DFT results

| Compound | Space group | System | Method | Remark | Result | experiment |
|---|---|---|---|---|---|---|
| C1 S3 Ti3 | P21/m | - | r²SCAN | - | nearest-neighbour Ti–C distance 2.12 angstrom; nearest-neighbour Ti–S distance 2.36 angstrom | - |
| Ga4 Mg3 Pd2 | C2/m | - | r²SCAN | - | free-carrier plasma frequency 5.77 eV; root-mean-square Fermi velocity 8.17 ×10⁵ m/s; ρ0λ product 13.1 ×10⁻¹⁶ Ω m²; smallest principal plasma frequency 5.23 eV; max. plasma freq. 6.55 eV; ρλ product along the best axis 10.9 ×10⁻¹⁶ Ω m² | - |
| Sr2RhIr2 | Immm | - | r²SCAN | - | bulk modulus B 100 GPa | - |
| Al1 Ir2 Mn2 Si1 Ti2 | P-4m2 | - | r²SCAN | - | nearest-neighbour Mn–Si distance 2.56 angstrom; nearest-neighbour Ti–Ir distance 2.56 angstrom; nearest-neighbour Ti–Mn distance 2.56 angstrom; nearest-neighbour Ir–Al distance 2.59 angstrom | - |
| Cd3 Hg1 Se4 | I-42m | - | HSE | - | cell volume per atom 29.1 Å³/atom | - |
| Co1 Fe1 Ni3 | R3m | - | GGA-PBEsol | - | cell volume per atom 10.5 Å³/atom | - |
| La5CO4 | I4/m | - | r²SCAN | - | ε2 at 0.5 eV excluding the intraband (Drude) term 22; ε2 at 0.75 eV excluding the intraband (Drude) term 6.8; ε2 at 1 eV excluding the intraband (Drude) term 3.8; ε2 at 1.25 eV excluding the intraband (Drude) term 2.7; ε2 at 1.5 eV excluding the intraband (Drude) term 2.5; ε2 at 2 eV excluding the intraband (Drude) term 3.3 | - |
| tetragonal HfO2 (001) (distorted by relaxation) on a tetragonal MoO2 (001) substrate | - | - | r2SCAN+rVV10 | an idealized interface; this method failed its lab check | reciprocal of the frozen-ion interface capacitance per unit area 4.2 m²/F; added EOT (electronic response only) 1.5 angstrom | - |
| In6 S2 Se2 Te5 | C2/m | - | r2SCAN+D3(BJ) | - | min. optical phonon freq. at Γ (imag. as negative) -63.39 cm-1 | - |
| I4 Sn1 Sr4 | C2/m | - | r2SCAN+rVV10 | - | principal component of the electric field gradient at the tin site -3.23 ×10²¹ V/m²; Sn quadrupolar asymmetry parameter ηQ 0.98 | - |
| Pb1 S4 Th1 Tl2 | P2/m | - | r2SCAN+rVV10 | - | formation energy relative to the convex hull 24 meV per atom; cohesive energy of the solid 4.50 eV atom⁻¹; volumetric mass density 7.19 g/cm³; formation energy with SOC -1.117 eV atom⁻¹ | - |
| Au2 Ni1 Pd1 | P4/mmm | - | r²SCAN | - | PDOS(EF) of nickel 3d orbitals per eV per atom of Ni 1.33; PDOS(EF) of palladium 4d orbitals per eV per atom of Pd 0.63; PDOS(EF) of gold 5d orbitals per eV per atom of Au 0.19 | - |
| Hf1 O1 Ti2 (130) surface | Cmmm | - | r²SCAN | - | workfunction 4.38 eV | - |
| LiGeBiTe3 | P3m1 | - | GGA-PBEsol | - | hole conductivity effective mass (directional harmonic mean) 0.291 m₀; arithmetic mean of the Voigt and Reuss shear moduli 22.72 GPa; E_VRH 56.75 GPa; elastic constant C11 75.66 GPa; elastic constant C12 20.60 GPa | - |
| luzonite-type InGa3As4 | - | - | r2SCAN+rVV10 | - | cell volume per atom 23.9 Å³/atom | - |
| Ba2 Cl6 Fe1 | P21/c | - | r2SCAN+U+rVV10 | - | principal component of the electric field gradient at the barium site 4.05 ×10²¹ V/m²; Ba quadrupolar asymmetry parameter ηQ 0.73; magnitude of the Ba quadrupole coupling constant 23.1 MHz; Ba NQR frequency ν_NQR (highest line) 12.5 MHz; principal component of the electric field gradient at the iron site 17.5 ×10²¹ V/m²; Fe quadrupolar asymmetry parameter ηQ 0.17 | - |
| Co1 La1 | R-3m | - | GGA-PBEsol | - | cell volume per atom 23.8 Å³/atom | - |
| Sc3RhCu | Cmcm | - | r²SCAN | - | lightness (L*) 71; color coordinate a* 4; CIE b* 12; chroma C* 13 | - |
| Cd2 Mg1 O6 W1 | R3 | +4.5% shear deformation between [0001] and [11-20] | r²SCAN | without LO-TO splitting | highest Γ-point phonon frequency 821 cm-1 | - |
| P4 V1 | C2/c | ε_biax = -2.4% in the (100) plane, all other strains zero | PET-OMat-S (machine-learned potential) | - | min. optical phonon freq. at Γ (imag. as negative) 153.8 cm-1 | - |
| Al1 Fe6 Ga2 | C2/m | - | r2SCAN+rVV10 | - | electronic density of states near the Fermi level (within about 0.2 eV) 0.348 states/eV per atom; spin polarization near the Fermi level -16.63 %; maximum local spin moment 2.727 Bohr magnetons | - |
| Ba1 Bi2 Zr2 | I4/mmm | - | r2SCAN+rVV10 | - | nearest-neighbour Zr–Bi distance 3.02 angstrom; nearest-neighbour Ba–Bi distance 3.68 angstrom | - |
| Ge1 Ni4 Si3 | P21/m | - | r²SCAN | - | rms displacement of Si along the a axis at 298 K 0.071 angstrom; √⟨u_b²⟩ of Si at 298 K 0.071 angstrom; root-mean-square displacement of silicon along the c axis at 298 K 0.073 angstrom | - |
| W (110)/YVO4 (110) | - | - | r2SCAN+rVV10 | - | interfacial distance 1.39 angstrom | - |
| Bi1 Ga1 Hf2 Ni2 | I-42d | - | r²SCAN | - | formation energy per atom -0.55 eV atom⁻¹ | - |
| Al3 Ga1 Y2 | Pmm2 | - | r²SCAN | - | lightness (L*) 79; color coordinate a* -3; CIE b* 0.00; chroma C* 3 | - |
| Al1 C2 In1 Ta4 | P-6m2 | - | r²SCAN | - | resistivity–mean free path product along the worst axis 41.4 ×10⁻¹⁶ Ω m² | - |
| Nb2 Ni1 Zn3 | P63/mmc | - | r²SCAN | - | μ_0M_s 0.15 T; spin polarization at EF -26 % | - |
| Ba3SrMg2As4 | Cm | - | GGA-PBEsol | - | formation energy per atom -1.07 eV atom⁻¹ | - |
| R-3 MgPSe3(0001) on I-42d CuInS2(101) | - | - | r2SCAN+rVV10 with HSE06 band edges | - | valence band offset (MgPSe3 relative to CuInS2) -0.637 eV; conduction band offset (MgPSe3 relative to CuInS2) 1.18 eV | - |
| cubic Nb3Sn | - | - | GGA-PBE | - | formation energy per atom -0.17 eV atom⁻¹ | NbSn0.3333 (alloy, Pm-3n): formation enthalpy = -21.59 kJ/mol (298 K, Knudsen effusion mass spectrometry at high temperature) |
| As1 Au2 Te1 | Cm | - | r2SCAN+rVV10 | - | dip position in the reflection spectrum 630 nm; reflectance at the local minimum of the reflection spectrum 42 % | - |